Calculated properties

TiSiC2 [P-4m2], (110) in-plane biaxial strain of -2.4%
functional: GW (G₀W₀@PBE)
calculated smallest valence-to-conduction band gap at the same k-point: 1.296 eV

zinc-blende BeSe [F-43m], -3.6% uniaxial strain along [111]
functional: GW (G₀W₀@LDA)
calculated smallest valence-to-conduction band gap at the same k-point: 5.318 eV
expt.: unstrained BeSe (zincblende, F-43m): smallest direct gap 5.5 eV (direct gap at zone centre)

hexagonal sodium antimonide, (0001) in-plane biaxial strain of +2%
functional: PBE0@PBE
calculated smallest valence-to-conduction band gap at the same k-point: 1.521 eV
expt.: Na3Sb (hexagonal, P63/mmc): band gap 1.1 eV (n-type photocathode)

calcium hydride [Fm-3m]
functional: r²SCANh
calculated smallest valence-to-conduction band gap at the same k-point: 4.173 eV

cubic mercuric fluoride
functional: TPSS
calculated smallest valence-to-conduction band gap at the same k-point: 1.117 eV

orthorhombic GeS [Pnma], sheet, 1 layer
functional: PBE0@PBE
calculated smallest valence-to-conduction band gap at the same k-point: 3.208 eV
expt.: bulk GeS (Pnma): smallest direct gap 1.7 eV (single crystal, 20 K, photoreflectance)

w-BN [P63mc], +0.75% shear strain between [11-20] and [0001]
functional: GW (G₀W₀@PBEsol)
calculated smallest valence-to-conduction band gap at the same k-point: 10.24 eV
expt.: BN (hexagonal (h-BN), P63/mmc): smallest direct gap 6.4 eV (film, 300 K, photocurrent spectroscopy)

CaAl2HfO6 [I-42m]
functional: DFT-r2SCAN
calculated smallest valence-to-conduction band gap at the same k-point: 3.611 eV

HfSiC2 [P3m1], (0001) in-plane biaxial strain of +1.6%
functional: HSE06@PBE
calculated smallest valence-to-conduction band gap at the same k-point: 2.425 eV

antifluorite K2Se [Fm-3m], at 3 GPa
functional: PBE0@PBE
calculated smallest valence-to-conduction band gap at the same k-point: 4.378 eV

ordered Ge0.75Si0.25 [P3m1], (0001) in-plane biaxial strain of -3%
functional: DFT-PBE
remark: doubtful: the gap is so narrow that the bands may be crossed or inverted
calculated smallest valence-to-conduction band gap at the same k-point: 0.424 eV

Ga2AlBP4 [Pm], (001) in-plane biaxial strain of -1.5%
functional: DFT-PBEsol
calculated smallest valence-to-conduction band gap at the same k-point: 0.660 eV

WSTe, 2D form, bilayer, one layer rotated by 180°, S directly above W
functional: DFT-HSE06
calculated smallest valence-to-conduction band gap at the same k-point: 0.800 eV

ordered Ti0.5Zr0.5O2 [Cmmm], keeping the TiGeO4 lattice
functional: DFT-HSE06
calculated smallest valence-to-conduction band gap at the same k-point: 4.247 eV
expt.: unstrained Ti0.5Zr0.5O2 (alloy, Pbcn): band gap 3.65 eV (diffuse reflectance at room temperature)

zinc-blende ZnO, [111] axis strained uniaxially by -1.5%
functional: revPBE
calculated smallest valence-to-conduction band gap at the same k-point: 0.628 eV
expt.: unstrained ZnO (zinc blende, F-43m): band gap 3.27 eV

B1 potassium chloride
functional: DFT-PBEsol
calculated smallest valence-to-conduction band gap at the same k-point: 5.134 eV
expt.: band gap 8.69 eV (ambient conditions)